Computed values

[r²SCAN] Sc3Pd3In2Sn (Amm2): mean interband ε″ (800–2500 nm) = 23
[r²SCAN] Ti3Ru4Zn (R-3m): shear modulus = 96.7 GPa, modulus of elasticity = 254 GPa, Poisson ratio = 0.31, ρ_calc = 9.04 g/cm^3, incompressibility K = 223 GPa, universal anisotropic index = 0.03
[r²SCAN] ZnO, H_i-V_O associate (remark: the atom fills the vacancy): binding energy of the complex (V_O^{0} + H_i^{+} → (V_O–H_i)^{+}, positive if bound) = 0.83 eV
[r²SCAN+rVV10 shifted to the HSE06 gap] Rb3Sc2NpTe6 (C2/m): static refractive index n(0) = 2.57, high-frequency dielectric constant ε_∞ = 6.58, n at 589 nm = 3.14, birefringence Δn at long wavelengths = 0.280, Δn at 589 nm = 0.829, direct absorption edge (α = 1 μm⁻¹) = 1.89 eV
[r²SCAN+rVV10] K3Bi3NpS8 (R-3m): electron density-of-states effective mass = 12 m₀, effective DOS N_c (T = 300 K) = 1.1e+21 per cm³, ΔE to next CB (same spin) = 0.00 eV, m_h = 2.2 m₀, m_h* (DOS) = 4.0 m₀, N_V (300 K) = 2e+20 per cm³
[HSE] L12 MnPt3 (Pm-3m), biaxial ε_∥ = +1%, (111) plane: DOS within ~0.2 eV of E_F = 0.469 states/eV per atom, electron spin polarization in an energy window around E_F = 19.09 %, maximum local spin moment = 4.268 μ_B; vs experimental value: unstrained MnPt3 (Cu3Au type, Pm-3m): ordered moment = 3.64 μB (for Mn)
[r²SCAN+rVV10] Eu(NH3)2Cl2 (C2/m): average QTAIM charge of Eu = 1.60 e, average QTAIM charge of N = -1.22 e, average QTAIM charge of H = 0.41 e, average QTAIM charge of Cl = -0.80 e
[r²SCAN+U] Cu3Fe2(SeO3)6 (P21/c): energy above hull (E_hull) = 0.0 meV per atom, ρ_calc = 4.53 g/cm^3
[GGA-PBEsol] CaRuO4 (I41/a), biaxial ε_∥ = +0.5%, (001) plane: lowest q = 0 optical phonon frequency ν_opt (minus sign if imaginary) = 49.93 1/cm
[r²SCAN] ScMgSn3 (Pbcm): ω_p = 4.31 eV, v_F,rms = 5.99 ×10⁵ m/s, product of resistivity and mean free path = 17.5 ×10⁻¹⁶ Ω m², minimum plasma frequency = 3.44 eV, maximum plasma energy ħω_p = 4.83 eV, best-axis ρλ = 14.9 ×10⁻¹⁶ Ω m²
[r²SCAN] Mg2Cu2Zn (C2/c): second-order elastic constant C11 = 136 GPa, second-order elastic constant C12 = 52.8 GPa, second-order elastic constant C13 = 57.5 GPa, second-order elastic constant C22 = 105 GPa, second-order elastic constant C23 = 59.4 GPa, second-order elastic constant C33 = 98.0 GPa
[r²SCAN] Cs2Pt3S4 (Fmmm): computed energy band gap = 1.8 eV
[GGA-PBEsol] NaAgPtH6 (P312): computed minimum direct band gap = 2.518 eV
[HSE] KDyS2 (R-3m) (remark: 4f levels left out): computed min. direct gap = 4.01 eV
[r²SCAN, Reuss's bound at 300 K] TbB3O6 (Pca21): bulk modulus (Reuss bound) at 300 K calculated with r²SCAN = 143.8 GPa
[r²SCAN+rVV10] KTaCl6 (C2/c): Ta quadrupolar coupling constant C_Q (absolute value) = 30.3 MHz, highest zero-field quadrupole resonance frequency of the Ta nuclei = 5.97 MHz
[r²SCAN] Dy4CoCd (F-43m): density of states at the Fermi level = 0.71 per eV per atom
[rVV10] cubic SrF2 (Fm-3m): atomic volume = 16 Å3/atom; vs experimental value: volume = 16.26 Å³/atom (diffraction)
[r²SCAN+rVV10] Ag2TeO2 (P21): atomic volume = 16 Å3/atom
[r²SCAN] In4NP2As (Pm): highest zone-center phonon frequency of the computed cell = 490.0 1/cm
[GGA-PBEsol] Pb2BiNbO6 (C2/m): CBM effective mass = 0.44 m₀
[r²SCAN] Ti4V2Ga3 (C2/m): ω_p = 1.93 eV, v_F,rms = 1.72 ×10⁵ m/s, product of resistivity and mean free path = 25.9 ×10⁻¹⁶ Ω m², minimum plasma frequency = 1.32 eV, maximum plasma energy ħω_p = 2.68 eV, best-axis ρλ = 15.4 ×10⁻¹⁶ Ω m²
[PBE+D3] cubic SiAs2: computed energy band gap = 0.0 eV
[r²SCAN] Sr2CuO2F2 (I4/mmm): bulk/shear modulus ratio = 1.96, longitudinal speed of sound = 5.80 km s⁻¹, transverse elastic wave velocity v_t = 3.20 km s⁻¹, v_m = 3.56 km s⁻¹, T_D = 436 K, minimum lattice thermal conductivity κ_min = 1.1 W/m·K
[r²SCAN+U+rVV10 shifted to the HSE06 gap] NaYMnBr6 (P-31c): direct absorption edge (α = 1 μm⁻¹) = 4.87 eV, computed excess of the optical onset over the energy gap = 0.10 eV, direct absorption edge (α = 10 μm⁻¹) = 5.36 eV, direct contribution to the absorption coefficient at 589 nm = 0.00 per μm, photovoltaic efficiency limit of a 0.5 μm film from direct optical transitions = 0.0 %
[r²SCAN+rVV10] film of CoSi(111) [P213] on K3Bi(0001) [P63/mmc] (remark: this method failed a lab check: work of separation): work per unit area to separate the interface into two free surfaces = 1.57 J/m^2
[TM] Cu3ZnAl2 (Immm): DOS within ~0.4 eV of E_F = 0.181 states/eV per atom
[r²SCAN+U] PbMn(SO4)2 (P43212): energy above hull (E_hull) = 0.0 meV per atom, ρ_calc = 4.76 g/cm^3, E_form (SOC) = -1.738 eV/atom
[r²SCAN+rVV10] Hf0.56Si0.27Al0.17O1.75N0.11 glass (remark: a learned potential made the glass; this method failed its lab check; its conductivities tend to be low): harmonic Allen-Feldman heat conductivity at 300 K = 0.732 W/m·K, thermal diffusivity α at 300 K = 0.315 mm²/s
[r²SCAN+rVV10] ScGa3C3 (P63/mmc): ΔE_f = -0.1 eV/atom
[r²SCAN] TbRhGe (Pnma): mean Bader basin volume V_Bader of Tb = 16.6 Å3, mean Bader basin volume V_Bader of Rh = 20.9 Å3, mean Bader basin volume V_Bader of Ge = 18.8 Å3
[r²SCAN+rVV10] film of Pt3Ge(112) [I4/mcm] on ZnGeAs2(110) [I-42d]: shortest distance across the interface = 2.36 Å, interface dipole (ID) = 0.435 eV